DFT results

At the r2SCAN meta-GGA level, AgSbTe2 (space group R-3m) shows a V/N of 28.4 Å3/atom. In experiments on AgSbTe2 (P4/mmm), the volume is 27.91 Å³/atom (293 K, diffraction).
At the r2SCAN + spin-orbit coupling level, HgK2GeCl6 (space group R3) shows an energy separation of the spin-split valence bands of 0.00 meV and a conduction-band spin splitting of 0.00 meV.
According to r2SCAN meta-GGA, ordered In2Al0.5Ga0.5N2Sb (space group P1) has a lowest zone-center optical phonon frequency (negative if imaginary) of 44.61 cm^-1.
According to r2SCAN meta-GGA, CdNa2GeSe4 (space group I-42m) has a ρ_calc of 4.651 g/cm3, a mean nearest-neighbour distance of 2.611 Å, a lattice parameter a of 7.603 Å, a unit cell dimension c of 6.756 Å and an average distance from the Na site to its 14 nearest neighbors of 3.444 Å.
According to r2SCAN meta-GGA, Na2Zn2O3 (space group P21/c) has a V_zz(Na) of 1.96 ×10²¹ V/m², a quadrupole asymmetry parameter for sodium of 0.30, an absolute value of eQV_zz/h at the sodium nucleus of 4.93 MHz, a highest nuclear quadrupole resonance frequency of sodium of 2.50 MHz, a V_zz(Zn) of 5.27 ×10²¹ V/m² and a quadrupole asymmetry parameter for zinc of 0.39.
According to r2SCAN meta-GGA, Gd3NbO7 (space group Pnma) has an O a-axis RMS displacement at 298 K of 0.081 Å, a root-mean-square displacement of oxygen atoms along b at 298 K of 0.092 Å and an rms thermal displacement of O atoms parallel to c at 298 K of 0.110 Å.
At the DFT (PBEsol) level, BeZn2Ge3As6 (space group C2) shows a lowest zone-center optical phonon frequency (negative if imaginary) of 70.48 cm^-1.
According to DD-RSH-CAM with spin-orbit coupling, In6TeO12 (space group R-3) has a calculated band gap of 3.94 eV.
At the r2SCAN shifted to the HSE06 gap level, Sm3Si2O8Cl (space group Pnma) shows a refractive index along the a axis at 589 nm of 1.82, a refractive index along the b axis at 589 nm of 1.83 and a refractive index at 589 nm for light polarized along c of 1.83.
At the PET-OMat-S (machine-learned potential) level, Hg5Cd2S7 (space group R3m) shows an elastic stiffness c44 of 14.25 GPa, a Poisson's ratio (Voigt–Reuss–Hill average) of 0.352, a polycrystalline longitudinal sound velocity of 3.345 km s⁻¹, a transverse wave speed c_T in a polycrystalline solid of 1.599 km s⁻¹ and a θ_D from the mean sound velocity of 179.0 K.
According to r2SCAN meta-GGA, ScK3Sb2O6 (space group P-3m1) (calculated at 300 K) has a median heat-carrier speed in the most thermally conductive direction of 2.3 km s⁻¹ and a median lifetime of heat-carrying phonons along the direction of highest thermal conductivity of 6.9 ps.
According to r2SCAN meta-GGA, langasite-type HfGa5La3O14 has a lanthanum 5d occupation number per atom of 1.1, a barycentre of the filled part of the La 5d band referenced to the valence band edge E_v of -2.10 eV, a lanthanum 4f occupation number per atom of 0.2, a barycentre of the filled part of the La 4f band referenced to the valence band edge E_v of -1.29 eV, a gallium 4s occupation number per atom of 0.5 and a barycentre of the filled part of the Ga 4s band referenced to the valence band edge E_v of -4.96 eV.
According to r2SCAN meta-GGA, AuAg5Ba6 (space group Cmmm) has a D(E_F) with spin-orbit interaction of 0.90 per eV per atom.
At the DFT-LDA level, VB3 (space group C2/m) shows a near-Fermi-level density of states (DOS, window half-width ≈ 0.4 eV) of 0.184 states/eV per atom.
According to r2SCAN meta-GGA, MoPaErO6 (space group P42nm) has a valence band effective density of states N_v at 300 K of 6.5e+20 cm^-3, a separation of the two highest valence bands in the VBM spin channel of 0.00 eV and a ΔE to VB top of opposite spin of 2.26 eV.
According to r2SCAN meta-GGA, HgAg3Na3Cl8 (space group R-3m) has a calculated direct band gap with SOC of 2.31 eV.
At the r2SCAN meta-GGA level, a Ta2TiSi2(100) slab (space group P4/mbm) (6.6 Å slab) shows a near-Fermi-level density of states (DOS, window half-width ≈ 0.2 eV) of 0.960 states/eV per atom.
According to r2SCAN meta-GGA, Mg3La2Ge3 (space group Pnma) has a ρ_calc of 4.68 g/cm3, a signed distance to the hull of all other phases (positive above) of 2 meV/atom, a cohesive energy E_c of 3.78 eV/atom and a density of states at the Fermi level of 0.03 per eV per atom.
At the r2SCAN meta-GGA level, Co2ScGe4 (space group Pnma) shows a V/N of 14.6 Å3/atom.
According to r2SCAN+rVV10, Nb3TeCl7 (space group P-3m1) has a monolayer strain on release from the crystal of 0.0 %, a centre-to-centre layer separation in the crystal of 6.32 Å and a shortest interlayer contact of 3.54 Å.
At the r2SCAN meta-GGA level, TaCr3Ag2S8 (space group R-3m) shows a m_h (∥ ab) of 0.75 m₀ and a hole eff. mass (c direction) of 0.26 m₀.
According to r2SCAN meta-GGA, Fe4Pd5Ag (space group P4/mmm) has an average Fe Bader charge of 0.61 e, an average Pd Bader charge of -0.50 e and an average Ag Bader charge of 0.08 e.
According to r2SCAN meta-GGA, ordered Sr0.5Ca0.5Sn (space group Pmc21) has an absorptive part of the interband relative permittivity at 0.5 eV of 6.7, an absorptive part of the interband relative permittivity at 0.75 eV of 7.2, an absorptive part of the interband relative permittivity at 1 eV of 9.1, an absorptive part of the interband relative permittivity at 1.25 eV of 8.4, an absorptive part of the interband relative permittivity at 1.5 eV of 7.4 and an absorptive part of the interband relative permittivity at 2 eV of 21.
At the r2SCAN meta-GGA level, Sn5Ge2Si3 (space group Imm2) (-1.6% biaxial strain in the (100) plane) shows a lowest zone-center optical phonon frequency (negative if imaginary) of 31.53 cm^-1.
At the r2SCAN+rVV10 level, PuK2Br4Cl2 (space group C2/m) shows an energy above the convex hull of 13 meV/atom, a cohesive energy E_c of 3.52 eV/atom, a ρ_calc of 4.09 g/cm3 and a formation energy with SOC of -1.965 eV/atom.
At the r2SCAN meta-GGA level, ZnCu3 (space group Imm2) shows a colour parameter L* of 91, an a* of 0.00, a b* of 11 and a chroma C* of 11.
According to r2SCAN with HSE06 band edges, C on O's site in Na14Cd2O9 (space group P-3) (site 6g at 0.04 0.69 0.66) (remark: further charges may be stable) has a charge-state transition level (+2/+4) under the CBM of 1.49 eV, a charge-state transition level (+1/+2) referenced to the VBM of 2.17 eV, a charge-state transition level (+1/+2) under the CBM of 0.72 eV and a charge-state transition level (0/+1) referenced to the VBM of 2.35 eV.
According to r2SCAN meta-GGA, PtCa4N (space group C2/c) has a bulk modulus B of 49 GPa.
At the HSE06 + spin-orbit coupling level, n-type carriers in In2SrP2 (space group P63/mmc) shows a 900 K Seebeck coefficient when doped to 1e+18 carriers per cubic centimeter of -594 μV/K, a 900 K Seebeck coefficient when doped to 1e+19 carriers per cubic centimeter of -411 μV/K, a 900 K Seebeck coefficient when doped to 1e+20 carriers per cubic centimeter of -268 μV/K and a 900 K Seebeck coefficient when doped to 1e+21 carriers per cubic centimeter of -128 μV/K.
According to r2SCAN+rVV10, ordered Cs2Rb0.5K0.5Sb (space group P-6m2) has a V/N of 50.4 Å3/atom.
At the r2SCAN meta-GGA level, FeMg2Na2H8 (space group Pbam) shows a VB1–VB2 splitting of 0.00 eV.
At the r2SCAN meta-GGA level, InZr2P3O12 (space group R-3c) shows a phosphorus 3p occupation number per atom of 1.0, a barycentre of the filled part of the P 3p band referenced to the valence band edge E_v of -5.76 eV, an oxygen 2p occupation number per atom of 5.0 and a barycentre of the filled part of the O 2p band referenced to the valence band edge E_v of -3.40 eV.